First-principles data

CdZn3S2Se2 (P3m1), at 8 GPa by r²SCAN+D4 -> average high-frequency dielectric constant 5.997
rhombohedral Ba2RuO3(BO3) (R3m) by r2SCAN meta-GGA -> E_form -2.35 eV per atom
rhombohedral CaMgGe2O6 (R3) by DD-r²SCANH with spin-orbit coupling -> theoretical bandgap energy 7.09 eV
tetragonal TiVC2 (P4/mmm) by r2SCAN meta-GGA -> density of states within about 0.2 eV of the Fermi energy 0.408 states/eV per atom, average electron speed at the Fermi level 4.595 10⁵ m/s, Hill-averaged shear modulus GH 217.9 GPa, Hill Young's modulus EH 522.9 GPa, elastic stiffness coefficient c11 569.1 GPa, elastic stiffness coefficient c12 167.0 GPa
monoclinic La2Co2Ga (C2/c) by r2SCAN meta-GGA -> atomic volume 20.4 A^3/atom
trigonal Zr3CN2 (P-3m1) by r2SCAN meta-GGA -> density 6.993 g/cc, average nearest-neighbor distance 2.296 angstrom, unit-cell edge length a 3.278 angstrom, c-axis length 8.006 angstrom, mean distance d_avg of the 6 nearest atoms from the Zr site 2.316 angstrom
γ-copper(I) bromide (F-43m), pressurized to 1.5 GPa by SevenNet-0 (machine-learned potential) -> atomic volume 22.5 A^3/atom [measured: CuBr (F-43m) at ambient pressure: volume = 23.09 Å³/atom (diffraction)]
trigonal BiSnBr2 (P-3m1) by vdW-DF-cx -> net spin moment 0.00 Bohr magnetons per atom
tetragonal CuZnAs (P4/nmm) by DFT (PBE) -> E_form -0.03 eV per atom
Tl PKA in InP (ε = +1%) by PBEsol with the dimer method -> barrier height for the return path 0.227 eV
shandite-type Ni3Sn2S2 (R-3m) by DFT (PBEsol) -> atomic volume 15.8 A^3/atom [measured: volume = 16.25 Å³/atom (diffraction)]
cubic rubidium hydride (RbH) (Pm-3m) by r²SCAN+rVV10 -> electron DOS mass 0.88 m0, smallest principal value of the conduction-band effective mass tensor 0.41 m0, electron effective mass in the heaviest direction 0.41 m0, energy separation to the next conduction band at the CBM 2.93 eV, m*_DOS,h 0.53 m0, minimum eigenvalue of the hole effective-mass tensor 0.55 m0